{"formula": "TiZrGe2As2", "sg": "P4mm", "xc": "PBEsol+DMFT", "Sommerfeld parameter γ [mJ/(mol K²)]": 5.106}
{"formula": "RuPt5", "sg": "Cmmm", "xc": "PBEsol+DMFT", "Sommerfeld parameter γ [mJ/(mol K²)]": 27.288}
{"formula": "CoAg5", "sg": "P4/mmm", "xc": "PBEsol+DMFT", "Sommerfeld parameter γ [mJ/(mol K²)]": 95.94}
{"formula": "NiPd2Sb6", "sg": "P-31m", "xc": "PBEsol+DMFT", "Sommerfeld parameter γ [mJ/(mol K²)]": 8.586}
{"formula": "Ba2Cu3O5", "sg": "Immm", "case": "(010) surface, 3.9 Å film", "xc": "PBEsol+DMFT", "Sommerfeld parameter γ [mJ/(mol K²)]": 18.69}
{"formula": "MoHf2Si2", "sg": "P4/mbm", "xc": "PBEsol+DMFT", "Sommerfeld parameter γ [mJ/(mol K²)]": 3.470}
{"formula": "Ni2Co2Ru", "sg": "R-3m", "case": "+1.6% isotropic strain within the (0001) plane", "xc": "PBEsol+DMFT", "Sommerfeld parameter γ [mJ/(mol K²)]": 64.90}
{"formula": "C11b AlCr2", "xc": "PBEsol+DMFT", "Sommerfeld parameter γ [mJ/(mol K²)]": 9.648}
{"formula": "NiFe2Mn", "sg": "P-6m2", "xc": "PBEsol+DMFT", "Sommerfeld parameter γ [mJ/(mol K²)]": 27.592}
{"formula": "Fe5B2Ga", "sg": "I4/mcm", "xc": "PBEsol+DMFT", "Sommerfeld parameter γ [mJ/(mol K²)]": 90.48}
{"formula": "Ni2ScSb", "sg": "P6_3/mmc", "xc": "PBEsol+DMFT", "remark": "doubtful: the k-mesh, or the interpolation on it, may be too coarse", "Sommerfeld parameter γ [mJ/(mol K²)]": 9.952}
{"formula": "MoCsSeO6", "sg": "P312", "xc": "PBEsol+DMFT", "Sommerfeld parameter γ [mJ/(mol K²)]": 4.860}
{"formula": "RuNiZnGa", "sg": "F-43m", "xc": "PBEsol+DMFT", "Sommerfeld parameter γ [mJ/(mol K²)]": 4.616}
{"formula": "Au2PdTa3", "sg": "P4/mmm", "xc": "PBEsol+DMFT", "Sommerfeld parameter γ [mJ/(mol K²)]": 9.672}
{"formula": "Co3Ba2P3", "sg": "Immm", "xc": "PBEsol+DMFT", "Sommerfeld parameter γ [mJ/(mol K²)]": 110.96}
{"formula": "NiAlW2", "sg": "Pmm2", "xc": "PBEsol+DMFT", "Sommerfeld parameter γ [mJ/(mol K²)]": 11.460}
{"formula": "AlCo5", "sg": "P-62m", "case": "+1% isotropic strain within the (0001) plane", "xc": "PBEsol+DMFT", "Sommerfeld parameter γ [mJ/(mol K²)]": 62.40}
{"formula": "RhCs2I5", "sg": "P4/mmm", "xc": "PBEsol+DMFT", "Sommerfeld parameter γ [mJ/(mol K²)]": 8.720}
{"formula": "Cd3Zn3Co2Mg4", "sg": "R-3m", "case": "periodic 2/2 multilayer", "xc": "PBEsol+DMFT", "Sommerfeld parameter γ [mJ/(mol K²)]": 30.00}
{"formula": "SnNi2Se3", "sg": "P-3m1", "case": "(0001) surface, 10.1 Å film", "xc": "PBEsol+DMFT", "Sommerfeld parameter γ [mJ/(mol K²)]": 16.032}
{"formula": "Ni3Rh", "sg": "I4/mmm", "xc": "PBEsol+DMFT", "Sommerfeld parameter γ [mJ/(mol K²)]": 42.40}
{"formula": "Fe3In2B2", "sg": "Cmmm", "xc": "PBEsol+DMFT", "Sommerfeld parameter γ [mJ/(mol K²)]": 50.750}
{"formula": "Ga4Cu2Fe", "sg": "I4/mmm", "xc": "PBEsol+DMFT", "Sommerfeld parameter γ [mJ/(mol K²)]": 12.159}
{"formula": "Ni3Co3Ga2", "sg": "Pmmm", "case": "+2.4% biaxial strain in the (001) plane", "xc": "PBEsol+DMFT", "Sommerfeld parameter γ [mJ/(mol K²)]": 108.16}
{"formula": "MoV2S4Se2", "sg": "P-3m1", "xc": "PBEsol+DMFT", "Sommerfeld parameter γ [mJ/(mol K²)]": 31.869}
{"formula": "PtVSe3Te", "sg": "C2/m", "xc": "PBEsol+DMFT", "Sommerfeld parameter γ [mJ/(mol K²)]": 36.396}
{"formula": "nickel monosilicide (NiSi)", "sg": "Pmmn", "measured": "NiSi (Pnma): Sommerfeld coefficient 1.73 mJ/(mol K²)", "xc": "PBEsol+DMFT", "Sommerfeld parameter γ [mJ/(mol K²)]": 1.358}
{"formula": "YNiSiN", "sg": "P4/nmm", "case": "on the lattice of LaNiSiN", "xc": "PBEsol+DMFT", "Sommerfeld parameter γ [mJ/(mol K²)]": 4.748}
{"formula": "Cu3Au-type Pt3V", "case": "under 1.5 GPa pressure", "xc": "PBEsol+DMFT", "Sommerfeld parameter γ [mJ/(mol K²)]": 39.384}
{"formula": "NbPtGe", "sg": "P-6m2", "case": "(11-20) surface, 6.5 Å film", "xc": "PBEsol+DMFT", "Sommerfeld parameter γ [mJ/(mol K²)]": 9.666}
{"formula": "Co3N", "sg": "P6322", "case": "-1.5% biaxial strain in the (11-20) plane", "xc": "PBEsol+DMFT", "Sommerfeld parameter γ [mJ/(mol K²)]": 39.572}
{"formula": "CuCo5Ni2", "sg": "Cmmm", "xc": "PBEsol+DMFT", "Sommerfeld parameter γ [mJ/(mol K²)]": 121.76}